First-principles data

## monoclinic V2Ga3Y3O12 (C2/c)
r²SCAN+U results
3d-projected electron count per V site in the occupied bands: 3.1
VBM-referenced center of mass of the occupied V 3d partial DOS: -2.11 eV
2p-projected electron count per O site in the occupied bands: 5.0
VBM-referenced center of mass of the occupied O 2p partial DOS: -4.00 eV

## monoclinic V4Ta2O13 (C2/m)
r2SCAN meta-GGA results
ΔHf: -2.8 eV atom⁻¹

## hexagonal lead sulphide (PbS) (P6_3/mmc)
r²SCAN+rVV10 results
main component Vzz of the EFG tensor at Pb: 2.38 ×10²¹ V/m²
ηQ(Pb): 0.00
main component Vzz of the EFG tensor at S: -0.84 ×10²¹ V/m²
ηQ(S): 0.00
magnitude of e²qQ/h at the S site: 1.40 MHz
highest ν_NQR(S): 0.702 MHz

## monoclinic Hf2MnLi2Se6 (C2/m)
r2SCAN meta-GGA results
hull distance: 15 meV/atom
E_coh: 4.53 eV atom⁻¹
D_calc: 6.10 g/cc
SOC-corrected formation energy: -1.412 eV atom⁻¹

## Cs2AgSnCl6 (I4/mmm)
r²SCAN+rVV10 results
lightness in the CIE L*a*b* color space: 46
a* coordinate in CIELAB color space: -3
color parameter b*: 12
chroma C*: 12

## cubic BZO (Pm-3m)
r2SCAN meta-GGA results
ΔHf: -3.6 eV atom⁻¹
observed: formation enthalpy -1780 kJ/mol (298 K, Barin's thermochemical tables)

## trigonal GaSiS3 (P-31m), calculated at 300 K
r²SCAN+rVV10 results
cubic force at classical thermal amplitudes (% of harmonic): 15
Γ_4ph as a percentage of Γ_total for heat-carrying phonons: 7
percentage contribution of tunneling to thermal conductivity: 7

## TiPtGe(110) covered by CaB2O4(001)
r²SCAN+rVV10 with HSE06 band edges results
valence band offset (film relative to the substrate): -3.43 eV
conduction band offset (film relative to the substrate): 2.29 eV